Calculated properties

| crystal | symmetry | method | spin moment of iron [μB] | experimental value |
|---|---|---|---|---|
| MgFe2O4 | Imma | hybrid DFT (HSE06) | 3.98 | MgFe2O4 (spinel, Fd-3m): ordered moment 3.89 μB (for Fe, Fe3+ on tetrahedral A site, 14 mol% Mg on A sites, neutron diffraction) |
| tetragonal copper iron disulfide | I-42d | LAK | 3.58 | ordered moment 3.23 μB (chalcopyrite, tetragonal, for Fe, 300 K, powder neutron diffraction) |
| filled skutterudite LaFe4Sb12 | - | MS2 | 0.55 | - |